Calculated properties

formula  space group  system  method  remark  heat of formation [eV per atom]  experimental value
Ti3Ni2Ga3 intermetallic  P-62m, hexagonal  -  rev-vdW-DF2  doubtful: it includes the strain energy of another functional's geometry  -0.50  -
CuInSTe  Cc, monoclinic  -  DFT-r2SCAN  -  -0.48  -
Sr4PtAg3 intermetallic  Pmm2, orthorhombic  -  DFT-r2SCAN  -  -0.45  -
MgNiC2O6  R-3  -  DFT-PBEsol  -  -1.66  -
Nd3FeO6 (neodymium iron oxide)  Cmc2_1, orthorhombic  -  r2SCAN+U  -  -3.25  -
HfPo  F-43m, cubic  -  RPA@r2SCAN  -  0.63  -
Fe2GeO4  Fd-3m  -  vdW-DF3-opt2  -  -1.40  -
Sc3IrRhGa intermetallic  I4/mmm, tetragonal  -  GAM  -  -0.77  -
Ti4CoNi3 intermetallic  P-1, triclinic  ordering with P-1 symmetry, 50% of pairs unlike  r2SCAN+rVV10  -  -0.37  -
ZnMo8O10 (zinc molybdenum oxide)  I4_1, tetragonal  -  r2SCAN+U  -  -1.41  -
L12 Co3Ti  Pm-3m, cubic  -  RPA@PBEsol  doubtful: it includes the strain energy of another functional's geometry  -0.19  -
Hg2PaF7 (mercury protactinium fluoride)  Cc, monoclinic  -  r2SCAN+rVV10  -  -2.99  -
In2Ir2RhSnY3  Amm2, orthorhombic  -  DFT-r2SCAN  -  -0.86  -
CrF5 (chromium pentafluoride)  C2/c, monoclinic  -  r2SCAN+U+rVV10  -  -2.23  CrF5 (Pbcm): formation enthalpy = -1244 kJ/mol (at 298 K, from gas-phase and heterogeneous equilibria)
SrSeO4 (strontium selenate)  I4_1/amd, tetragonal  -  vdW-DF-cx  doubtful: it includes the strain energy of another functional's geometry  -1.78  SrSeO4 (P21/c): formation enthalpy = -1143 kJ/mol (298 K)
Ta6V7 intermetallic  R-3m, rhombohedral  -  DFT-r2SCAN  -  -0.09  -